Calculated properties

r2SCAN run on orthorhombic Al5Au3Y2 (space group Ibam, #72) finished: net magnetization = 0.0 μ_B/atom
r2SCAN run on monoclinic AlCrV3 (space group C2/m, #12) finished: net magnetization = 0.0 μ_B/atom
r2SCAN run on triclinic AlInCu2TeS3 (space group P1, #1) finished: net magnetization = 0.0 μ_B/atom
r2SCAN run on Zn3InN3 (space group I4/mmm) finished: net magnetization = 0.0 μ_B/atom
HSE06+D3 run on cubic cadmium polonide (space group F-43m, #216) finished: net magnetization = 0.0 μ_B/atom
r²SCAN+rVV10 run on rhombohedral ScKSe2 (space group R-3m, #166) finished: net magnetization = 0.0 μ_B/atom
r2SCAN run on hexagonal GaSbO2 (space group P63/mmc, #194) finished: net magnetization = 0.0 μ_B/atom
r²SCAN+rVV10 run on orthorhombic ordered CeAs0.25P0.75 (space group Pmmm, #47) finished: net magnetization = 0.5 μ_B/atom
r²SCAN+SOC run on τ-manganese aluminum (space group P4/mmm, #123), -0.8% biaxial strain in the (110) plane finished: net magnetization = 1.3 μ_B/atom
DD-r²SCANH run on tetragonal MoRb2OCl5 (space group I4mm, #107), +2% biaxial strain in the (110) plane, other dimensions held finished: net magnetization = 0.1 μ_B/atom
r2SCAN run on tetragonal Pd2CoTi3 (space group P4/mmm, #123) finished: net magnetization = 0.3 μ_B/atom
r2SCAN run on Ni4PdN (space group C2/c) finished: net magnetization = 0.0 μ_B/atom
r2SCAN run on rhombohedral CoAgS2 (space group R-3m, #166) finished: net magnetization = 0.0 μ_B/atom
HSE06 run on Mn2Ga5 (space group P4/mbm), +2.4% biaxial strain in the (110) plane finished: net magnetization = 1.0 μ_B/atom [measured: unstrained Mn2Ga5 (P4/mbm): saturation moment per atom = 0.3871 μB (magnetisation measurement)]
r²SCAN+SOC run on monoclinic ULi2Br6 (space group C2/m, #12), (010) facet, 11.7 Å film finished: net magnetization = 0.2 μ_B/atom
r²SCAN+U run on monoclinic PuLiRbO3 (space group P21/m, #11) finished: net magnetization = 0.7 μ_B/atom